DFT results

When Mg6La4AgAu in Fmm2 is calculated with SevenNet-l3i5 (machine-learned potential) (remark: doubtful: it relaxed to a cell whose proportions differ from the given one's by over 8%; without LO-TO splitting), the highest zone-center phonon frequency is 222 cm-1. We ran GGA-PBEsol on tetragonal intermetallic Sr₂Zn₃Al₅ in P4̄m2 (remark: without LO-TO splitting) and found that its highest zone-center phonon frequency is 337 cm-1. When monoclinic LaIn₃S₆ (lanthanum indium sulfide) in P2₁/m is calculated with r²SCAN (remark: without LO-TO splitting), the highest zone-center phonon frequency is 333 cm-1. When tetragonal intermetallic Mn₂FePb in P4/mmm is calculated with MACE-MPA-0 (machine-learned potential) (remark: doubtful: it relaxed to a cell whose proportions differ from the given one's by over 8%; without LO-TO splitting), the highest zone-center phonon frequency is 161 cm-1. We ran PET-MAD-S 1.6 (machine-learned potential) on monoclinic SnSi₅P₈ in Pm (remark: without LO-TO splitting) and found that its highest zone-center phonon frequency is 562 cm-1. When monoclinic ZrS₃ (zirconium sulfide) in P2₁/m (+0.75% axial strain in the [100] direction) is calculated with rev-vdW-DF2 (remark: without LO-TO splitting), the highest zone-center phonon frequency is 504 cm-1. In experiments on unstrained ZrS3 (monoclinic ZrS3 type, P21/m), the highest zone-centre phonon is 527 cm⁻¹ (Raman spectroscopy). When cubic intermetallic ScMnRhPt in F4̄3m is calculated with HISS (remark: without LO-TO splitting), the highest zone-center phonon frequency is 259 cm-1. We ran HSE12s on rhombohedral MgScS₂ (magnesium scandium sulfide) in R3̄m (remark: without LO-TO splitting) and found that its highest zone-center phonon frequency is 318 cm-1.